Computed values

DFT-PBEsol predicts that tetragonal Nb3Ti5 (space group #123) has a shear modulus of 24 GPa and a tensile modulus of 67 GPa.

DFT (r2SCAN) gives the C_N defect in glassy Al0.4286O0.4286N0.1429 (mean over sites, Fermi level at the valence band's top, against graphite and N2 molecules) (remark: the same calculation in HSE06 failed its lab check in oxides; a learned potential made the glass) a ΔHf of the defect, charge state +2 of 3.02 eV, a ΔHf of the defect, charge state +1 of 3.52 eV, a ΔHf of the defect, charge state 0 of 4.47 eV and a ΔHf of the defect, charge state -1 of 6.02 eV.

DFT (r2SCAN) predicts that orthorhombic C2Ru2Sr (space group #70) has an avg. Im ε_inter for λ from 800 to 2500 nm of 20.

hybrid DFT (HSE06) predicts that YTiOsO6 (space group P312) has a high-frequency dielectric constant of 4.94, a frequency of the lowest-lying optic mode at the zone centre of 102 1/cm, a maximum phonon frequency ω_max at Γ (with NAC) of 747 1/cm, a Δn(0) of 1.56 and a lowest polar phonon frequency of 102 1/cm.

r2SCAN+rVV10 with HSE06 band edges predicts that the Va_H defect in triclinic C15H13ClN2O2S (space group #2) (site 2i at 0.37 0.48 0.38) (remark: further charges may be stable) has a number of unpaired electrons in the 0 charge state of 1 and a number of unpaired electrons in the -1 charge state of 0.00.

hybrid DFT (HSE06) predicts that the Hf_Si defect in glassy Si–N (42.9 at.% Si and 57.1 at.% N) (mean over sites) (remark: this method missed its lab check in oxides; a learned potential made the glass; only 2 of 6 sites gave a value) has a vertical transition level (-1 → 0) relative to the valence band maximum of 2.01 eV and an unrelaxed charge transition level, energy below E_CBM, -1 → 0 in the -1 geometry of 2.04 eV.

DFT (r2SCAN) predicts that hexagonal AuPd6Sb (space group #187) has an elastic stiffness C11 of 226 GPa, an elastic stiffness C12 of 160 GPa, an elastic stiffness C13 of 126 GPa, an elastic stiffness C33 of 258 GPa and an elastic stiffness C44 of 27.1 GPa.

DFT (r2SCAN) gives the Va_Si^{×} defect in pseudowollastonite-type strontium metasilicate (site 4e at 0 0.83 0.25, Si-rich) an unrelaxed defect formation energy of 15.57 eV and a change in net magnetisation of 2 Bohr magnetons.

r2SCAN+rVV10 gives orthorhombic AgCl5Cs2Hg (space group #36) a ΔEf of -1.5 eV atom⁻¹.

hybrid DFT (HSE06) gives ZnMoO4 (space group P2/c) a calculated energy band gap of 3.6 eV. As measured, it has a band gap of 3.17 eV (powder, diffuse reflectance).

r2SCAN+U+rVV10 gives monoclinic Cl6CoMoRb (space group #5) an effective DOS Nv (T = 300 K) of 9.3e+19 per cm³, a splitting between the top valence band and the next same-spin band of 0.08 eV and an energy spacing ΔE between the α- and β-spin valence-band tops of 0.62 eV.

DFT (r2SCAN) predicts that monoclinic ordered PbZr0.5Ti0.5O3 (space group #8) has an elastic stiffness C11 of 146 GPa, an elastic stiffness C12 of 55.4 GPa, an elastic stiffness C13 of 99.0 GPa, an elastic stiffness C22 of 228 GPa, an elastic stiffness C23 of 95.9 GPa and an elastic stiffness C33 of 216 GPa.

r2SCAN+rVV10 predicts that monoclinic As2Te5 (space group #12) has an arsenic 4s occupation number per atom of 1.8, a band center ε_4s − EF of occupied As states of -11.27 eV, an arsenic 4p occupation number per atom of 3.1, a band center ε_4p − EF of occupied As states of -4.19 eV, a tellurium 5s occupation number per atom of 1.9 and a band center ε_5s − EF of occupied Te states of -11.27 eV.

DFT (r2SCAN) gives Sn2P2S6 (space group Pc) a refractive index n for polarisation along θ = 23° from z, φ = 180° from x of 2.488, a refractive index for light polarized along the b axis of 2.508 and a refractive index n for polarisation along θ = 67° from z, φ = 0° from x of 2.654. In the lab, Sn2P2S6 (Pc) shows a refractive index of 2.8 (single crystal, at 1313 nm).

DFT (r2SCAN) predicts that rhombohedral Ag3HfSc3Se8 (space group #166) has an electron DOS effective mass of 1.6 m_e, a conduction band effective density of states Nc at 300 K of 5e+19 per cm³, an E_CB2 − E_CB1 of 0.00 eV, a hole effective mass mh* of 0.38 m_e, a valence-band density-of-states effective mass of 0.76 m_e and an effective DOS Nv (T = 300 K) of 1.7e+19 per cm³.

DFT (r2SCAN) predicts that tetragonal Al3BaZn (space group #107) has a bulk modulus K of 55 GPa.

DFT (r2SCAN) predicts that the Va_Se^{×} defect in tetragonal hafnium silicon selenide (HfSiSe) (space group #129) (Se-rich) has an unrelaxed defect formation energy of 4.06 eV.

DFT (r2SCAN) gives orthorhombic Hg2Sr (space group #74) an elastic stiffness C44 of 10.7 GPa, an elastic stiffness C55 of 17.5 GPa and an elastic stiffness C66 of 10.4 GPa.

r2SCAN+U predicts that Fe(SO4)F (space group C2/c) (at 300 K) has a cubic anharmonicity of the forces at classical thermal amplitudes as a percentage of the harmonic term of 14.

DFT (r2SCAN) predicts that Fe3Ni12Zn (space group P4/mmm) has a nearest-neighbour Fe–Ni distance of 2.45 Å, a nearest-neighbour Ni–Ni distance of 2.47 Å and a nearest-neighbour Ni–Zn distance of 2.49 Å.

DFT (r2SCAN) gives monoclinic Ca2Ir2MgSn3 (space group #8) a magnesium electric field gradient (Vzz) of 1.89 ×10²¹ V/m², a (Vxx − Vyy)/Vzz at the Mg site of 0.26, a modulus of the magnesium nuclear quadrupole coupling e²Qq/h of 9.10 MHz and a Mg NQR frequency ν_NQR (highest line) of 2.69 MHz.

r2SCAN+rVV10 gives triclinic C22H28N6O8Zn (space group #2) a me* of 4.00 m_e.

DFT (r2SCAN) predicts that tetragonal CuNi2Zn (space group #123) has a cell volume per atom of 11 Å3/atom.

DFT-PBEsol predicts that tetragonal Ag4Ti3 (space group #139) has a ΔEf of 0.0 eV atom⁻¹.